strontium silver magnesium phosphide (Sr3Ag2Mg2P4) in P-3m1 (ε_biax = -1% in the (10-10) plane) was studied in TASK, where its calculated direct band gap equals 1.577 eV. barium bismuth tantalum oxide (Ba4BiTaO8) in Cmmm was studied in r²SCAN, where its calculated direct band gap equals 2.589 eV. Within r²SCAN, KCsH2S2 in Pm (ε_biax = +1% in the (100) plane) is found to have a calculated direct band gap of 3.507 eV. MgSe (magnesium selenide) in P63/mmc was studied in HSE, where its calculated direct band gap equals 2.899 eV. In the lab, MgSe (zinc blende, F-43m) shows a band gap of 4.05 eV (300 K). ordered Si0.5Sn0.5 in I-4 was studied in BEEF-vdW, where its calculated direct band gap equals 0.423 eV. Within DD-RSH-CAM, Zn2PN3 in Cmc21 (+2% uniaxial strain along [100]) is found to have a calculated direct band gap of 5.681 eV. InS (indium monosulfide) in Pnnm (under uniaxial strain of -1.5% in the [100] direction) was studied in HSE, where its calculated direct band gap equals 2.646 eV, its reciprocal of the direction-averaged inverse hole effective mass equals 0.616 m_e, its strain-induced change in total energy equals 0.297 meV/atom and its uniaxial tensile stress (negative in compression) equals -0.193 GPa. Measurements on unstrained InS (orthorhombic, Pnnm) find a smallest direct gap of 2.58 eV (single crystal, 10 K, optical absorption). Within GGA-PBEsol, CaZn3S2Se2 in R3m is found to have a calculated direct band gap of 1.180 eV. Within GGA-PBEsol, In2Tl3Cl2Br3 in Cm (ε_biax = -1.2% in the (001) plane) is found to have a calculated direct band gap of 1.384 eV. Ag2MgSiSe4 in I-4 was studied in HSE, where its calculated direct band gap equals 2.298 eV and its reciprocal of the direction-averaged inverse hole effective mass equals 0.944 m_e. BaGe4O9 in P321 (-0.8% biaxial strain in the (11-20) plane) was studied in HSE03, where its calculated direct band gap equals 4.975 eV. The (100) face of lead tin selenide (Pb4SnSe5) in C2/m (6.2-Å-thick slab) was studied in GGA-PBEsol, where its calculated direct band gap equals 0.351 eV. tetragonal barium tungstate ((001)-plane biaxial strain: -3%, cell clamped out of plane) was studied in evGW0@r²SCAN, where its calculated direct band gap equals 7.487 eV. Within r²SCAN0, lithium thallium gallium telluride (Li2TlGaTe4) in I-4 (+2% [001] uniaxial strain, lateral dimensions fixed) is found to have a calculated direct band gap of 2.470 eV. huanzalaite (magnesium tungstate) (under uniaxial strain of -0.5% in the [010] direction) was studied in RS-DDH, where its calculated direct band gap equals 5.588 eV. When unstrained MgWO4 (wolframite, P2/c) is measured, the band gap is 4.06 eV (direct, optical absorption). Within MS-PBEl, CaSnWO6 in P312 is found to have a calculated direct band gap of 2.959 eV.